First-principles data

* sodium vanadium oxide (NaVO3) in C2/c, no. 15: r²SCAN density 3.47 g/cm^3, ΔE vs. competing phases 152 meV/atom, E_coh 5.20 eV/atom; vs lab value: NaVO3 (β, metamunirite, Pnma): density = 2.92 g/cm³ (calculated from unit cell, X-ray)
* AuCu3-type YIn3 in Pm-3m, +1% biaxial strain in the (001) plane: GGA-PBEsol ρph(300 K) in the ab plane 13.66 uOhm cm, c-axis ρe-ph at 300 K 12.39 uOhm cm, λ 0.450, electron mean free path λ (300 K) 9.540 nm; vs lab value: unstrained YIn3 (Pm-3m): resistivity = 8 μΩ cm (single crystal, 295 K, four-wire resistance)
* PbGeSeTe in P4/mmm, no. 123: PET-OMat-S (machine-learned potential) minimum optical phonon frequency ω_min at the Γ point (imaginary modes negative) -134.5 cm^-1
* calcium lanthanum platinum germanide (CaLa2PtGe2) in Pnma, no. 62, (001) surface plane: r²SCAN surface energy per unit area 0.84 J/m^2
* barium zinc phosphide (BaZn2P2) in P-3m1, no. 164: HSE calculated minimum direct band gap 1.64 eV
* TiSiC2 in P-4m2: PET-MAD-S 1.6 (machine-learned potential) enthalpy of formation -0.21 eV/atom
* fluorite-type BaCl2: DFT-LDA ν_VRH 0.341, longitudinal sound speed in the polycrystalline material 3.891 km s⁻¹, polycrystalline shear wave velocity 1.914 km s⁻¹, Debye temperature (elastic) 205.1 K
* MoTiN2 in R3m: DFT-LDA density of states N(E) averaged over approximately EF ± 0.2 eV 0.494 states/eV per atom, mean Fermi speed 2.236 10⁵ m/s
* lithium rhenium oxide (Li5ReO6) in P3_112, no. 151: r²SCAN mean effective mass m* of the heavier charge carrier 4.99 m_e, mean effective mass ratio max(me*, mh*)/min(me*, mh*) 1.85
* thiogallate-type CdAl2S4: r²SCAN cell volume per atom 22.8 Å³ per atom; vs lab value: volume = 22.82 Å³/atom (diffraction)
* KAgF6 in R-3: r²SCAN density 3.77 g/cm^3, ΔE vs. competing phases -29 meV/atom, E_coh 2.63 eV/atom
* uranium iron silicide (U2Fe3Si) in P6_3/mmc, no. 194: r²SCAN maximum magnetic moment on an individual atom 2.17 μB, spontaneous magnetization 0.19 T, Fermi-level spin polarization magnitude 48 %